DFT results

rhombohedral KPdF6 (space group R-3m, No. 166), under uniaxial strain of -3.6% in the [1-100] direction by PBEsol+DMFT → largest paramagnetic-state d-shell local moment at long times 0.738 Bohr magnetons, max. d-shell μ_inst 1.389 Bohr magnetons
cubic NpMn2 (space group Fd-3m, No. 227) by DFT-LDA (remark: doubtful) → DOS within ~0.2 eV of EF 2.365 states/eV per atom, largest local spin magnetic moment μ_spin 1.209 Bohr magnetons; vs expt.: NpMn2 (cubic Laves phase (MgCu2 type), Fd-3m): ordered moment = 0.3 μB (for Np, neutron diffraction or Mössbauer)
Pd3B (space group Pnma), dilute Al solute by DFT (r2SCAN) (remark: it replaces B) → solution energy referenced to the solute chemical potential at saturation 0.86 eV, volume difference relative to the pure host 8.9 Å³ per solute atom
B-niobia by DFT (r2SCAN) → clamped-ion permittivity ε∞ computed with the r2SCAN functional 5.64
cubic Y3Au3Sb4 (space group I-43d, No. 220), Au_i center by r2SCAN with HSE06 band edges → ε(+1/0) − Ev 0.96 eV, donor ionization energy (+1/0) 0.01 eV
orthorhombic hafnium dioxide (HfO2) (space group Pbcn, No. 60), +1.5% axial strain along [001] at fixed cross-section by hybrid DFT (HSE06) → calculated min. direct gap 6.367 eV, harmonic mean of the directional hole effective masses 2.572 mₑ, applied uniaxial stress (σ > 0 for tension) 4.988 GPa; vs expt.: unstrained HfO2 (monoclinic, P21/c): smallest direct gap = 5.61 eV (powder, 300 K, diffuse reflectance)
tetragonal Nb2Ga (space group P42/mnm, No. 136) by DFT (r2SCAN) → Re(ε) at 633 nm -5.3, imaginary part of the dielectric constant at a wavelength of 633 nm 26
Sr2YSbO6 (space group P21/c), Sb vacancy, in the growth that favours it most by r2SCAN with HSE06 band edges (remark: further charges may be stable) → formation energy in the +3 charge state with the Fermi level at the valence band maximum 3.34 eV, formation energy in the +2 charge state with the Fermi level at the valence band maximum 4.28 eV, formation energy in the +1 charge state with the Fermi level at the valence band maximum 6.03 eV, formation energy in the 0 charge state with the Fermi level at the valence band maximum 7.95 eV, formation energy in the -1 charge state with the Fermi level at the valence band maximum 9.87 eV, formation energy in the -2 charge state with the Fermi level at the valence band maximum 12.66 eV
ZnTe, Br migration by the interstitial mechanism, zinc-blende, charge +1 by CCSD(T) embedded in RPA+ (remark: The final single points moved r2SCAN's barrier by -0.15 eV, so it depends on the k-points, or on which electronic state a run finds; this method missed its lab check) → E_mig for diffusion in three dimensions 0.54 eV
Na2SrUBr8 (space group P2/m) by r2SCAN+U → hull distance 44 meV/atom, ρ_calc 3.98 g cm⁻³
diamond (100)–ErAs interface by DFT (r2SCAN) → interface energy E_int 4.82 J m-2
rhombohedral BeGeF6 (space group R-3, No. 148) by DFT (r2SCAN) → calculated band-gap energy 7.06 eV